Computed values

In experiments on AgBr (Fm-3m), a = 5.78 Å (cubic) and the density is 6.473 g/cm³ (rock-salt). DFT (PBEsol) gives rocksalt AgBr a lattice constant a of 5.675 Å, a density of 6.823 g/cm³, a mean distance to the nearest neighbour of 2.838 Å and a mean distance from Ag to its 6 nearest neighbours of 2.838 Å.
r2SCAN meta-GGA predicts that ReWO<sub>6</sub> [Fm-3m] has a lattice constant a of 7.572 Å.
Experimentally, ZrN (cubic, Fm-3m) has a density of 7.09 g/cm³ (298 K). DFT (PBEsol) gives ZrN [P6<sub>3</sub>/mmc] a lattice constant a of 3.171 Å, a lattice constant c of 5.641 Å, a density of 7.112 g/cm³, a mean distance to the nearest neighbour of 2.311 Å and a shortest distance between two atoms of 2.311 Å.
Measurements on unstrained Na3Sb (Na3As type, P63/mmc) find a = 5.355, c = 9.496 Å. Measurements on unstrained Na3Sb (hexagonal, P63/mmc) find a density of 2.67 g/cm³ (calculated density). r2SCAN meta-GGA predicts that hexagonal Na<sub>3</sub>Sb (-1% biaxial strain in the (0001) plane) has a lattice constant a of 5.266 Å, a lattice constant c of 9.483 Å, a density of 2.781 g/cm³, a mean distance to the nearest neighbour of 3.097 Å, a shortest distance from Sb to its first shell of neighbours of 3.041 Å and a longest distance from Sb to its first shell of neighbours of 3.430 Å.
DFT (PBE) gives ordered GaAs<sub>0.5</sub>Sb<sub>0.5</sub> [P3m1] a lattice constant a of 4.220 Å, a lattice constant c of 6.961 Å, a density of 5.199 g/cm³, a mean distance to the nearest neighbour of 2.546 Å and a mean distance from As to its 4 nearest neighbours of 2.543 Å.
In experiments on YSb (Fm-3m), a = 6.165 Å (NaCl type) and the density is 5.97 g/cm³ (298 K). DFT (PBEsol) predicts that rocksalt YSb has a lattice constant a of 6.116 Å, a density of 6.116 g/cm³ and a mean distance to the nearest neighbour of 3.058 Å.
DFT (PBEsol) predicts that MoNb<sub>3</sub>N<sub>4</sub> [P-6m2] has a lattice constant a of 2.945 Å, a lattice constant c of 10.95 Å, a density of 8.693 g/cm³ and a mean distance to the nearest neighbour of 2.175 Å.
As measured, SnMg2 (Fm-3m) has a = 6.765 Å (antifluorite, 298 K) and a density of 3.57 g/cm³ (antifluorite). DFT (PBEsol) gives antifluorite SnMg<sub>2</sub> a lattice constant a of 6.746 Å, a density of 3.620 g/cm³, a mean distance to the nearest neighbour of 2.921 Å, a shortest distance from Mg to its first shell of neighbours of 2.921 Å and a longest distance from Mg to its first shell of neighbours of 2.921 Å.
As measured, AgCl (Fm-3m) has a = 5.55 Å and a density of 5.56 g/cm³ (single crystal, 293 K). r2SCAN meta-GGA gives chlorargyrite (AgCl) (started as rocksalt) a lattice constant a of 5.545 Å, a density of 5.583 g/cm³, a mean distance to the nearest neighbour of 2.773 Å and a shortest distance from Ag to another atom of 2.773 Å.
PBE+D3(BJ) predicts that a phosphorus-on-selenium substitution (next to 1 As and 2 Hg) in Hg<sub>3</sub>AsSe<sub>4</sub>I [P6<sub>3</sub>mc] (1 in 16) has a lattice constant a of 7.793 Å, a lattice constant c of 9.666 Å, a mean distance from the doped site to its 3 nearest neighbours of 2.431 Å and a change in volume per atom of -0.838 %.
In the lab, K2Se (Fm-3m) at ambient pressure shows a density of 2.29 g/cm³. In the lab, K2Se (fluorite, Fm-3m) at ambient pressure shows a = 7.68 Å (X-ray diffraction). DFT (PBEsol) gives antifluorite K<sub>2</sub>Se (at 2 GPa) a lattice constant a of 7.370 Å, a density of 2.607 g/cm³, a mean distance to the nearest neighbour of 3.191 Å, a shortest distance from K to its first shell of neighbours of 3.191 Å, a longest distance from K to its first shell of neighbours of 3.191 Å and a change in volume of -8.863 %.
Experiment gives unstrained Si (Fd-3m) a density of 2.329 g/cm³ (293 K). Experiment gives unstrained Si (δ, hP4, P63/mmc) a = 3.8, c = 6.28 Å (metastable, decompressed from β-Si). r2SCAN meta-GGA predicts that hexagonal diamond Si [P63/mmc] (+1% uniaxial strain along [11-20]) has a lattice constant a of 3.832 Å, a lattice constant c of 6.329 Å, a density of 2.304 g/cm³, a mean distance to the nearest neighbour of 2.351 Å, a shortest distance from Si to its first shell of neighbours of 2.351 Å and a longest distance from Si to its first shell of neighbours of 2.370 Å.
When unstrained HfTiO4 (Pbcn) is measured, the density is 7.21 g/cm³. r2SCAN meta-GGA gives HfTiO4 [Pc] (-0.75% uniaxial strain along [001]) a lattice constant a of 4.848 Å, a lattice constant b of 5.330 Å, a lattice constant c of 4.958 Å, a density of 7.553 g/cm³, a mean distance to the nearest neighbour of 1.920 Å and a shortest distance from Hf to its first shell of neighbours of 2.042 Å.
DFT (PBEsol) gives WTa<sub>2</sub>N<sub>3</sub> [P-62m] a lattice constant a of 5.151 Å, a lattice constant c of 2.887 Å, a density of 14.71 g/cm³ and a mean distance to the nearest neighbour of 2.047 Å.
Experimentally, unstrained SiO2 (α-quartz (low quartz), P3121) has a density of 2.65 g/cm³. Experimentally, unstrained SiO2 (α-quartz, P3121) has a = 4.91, c = 5.41 Å. DFT (PBEsol) gives alpha-quartz SiO<sub>2</sub> (+1% biaxial strain in the (0001) plane) a lattice constant a of 5.008 Å, a lattice constant c of 5.446 Å, a density of 2.530 g/cm³, a mean distance to the nearest neighbour of 1.621 Å, a shortest distance from O to its first shell of neighbours of 1.621 Å and a longest distance from O to its first shell of neighbours of 1.624 Å.
Experimentally, AlNb2C (MAX phase, P63/mmc) at ambient pressure has a = 3.1, c = 13.8 Å. Experimentally, AlNb2C (P63/mmc) at ambient pressure has a density of 6.5 g/cm³. DFT (PBEsol) gives AlNb<sub>2</sub>C MAX phase (at 2 GPa) a lattice constant a of 3.080 Å, a lattice constant c of 13.80 Å, a density of 6.587 g/cm³, a mean distance to the nearest neighbour of 2.333 Å, a shortest distance from C to its first shell of neighbours of 2.164 Å and a longest distance from C to its first shell of neighbours of 2.164 Å.